Computed values

Formula  Space group  System  lab value  Functional  Cell volume per atom [Å³ per atom]
Ca6SiGeO2  Imm2  at 2 GPa  -  vdW-DF3-opt1  19.7
lithium nitridoferrate(III) (Li<sub>3</sub>FeN<sub>2</sub>)  Ibam, no. 72  -  -  r2SCAN  9.2
disodium selenate (Na<sub>2</sub>SeO<sub>4</sub>)  Fddd, no. 70  -  volume 13.94 Å³/atom (diffraction)  r2SCAN  13.8
copper(II) aluminate spinel  -  -  volume 9.33 Å³/atom (diffraction)  LAK  9.6
Sn<sub>2</sub>(BF<sub>4</sub>)F<sub>3</sub>  Pnma, no. 62  -  Sn2(BF4)F3 (P21/c): volume 16.80 Å³/atom (diffraction)  r2SCAN+rVV10  15.2
CaCuSb  P4/nmm, no. 129  -  CaCuSb (P63/mmc): volume 23.29 Å³/atom (diffraction)  PBEsol  22.1
Ta<sub>2</sub>NiPt<sub>3</sub>  Pmmm, no. 47  -  -  r2SCAN  15.1
anti-Ruddlesden–Popper Ca4As2O  I4/mmm  -  -  r2SCAN+rVV10  22.3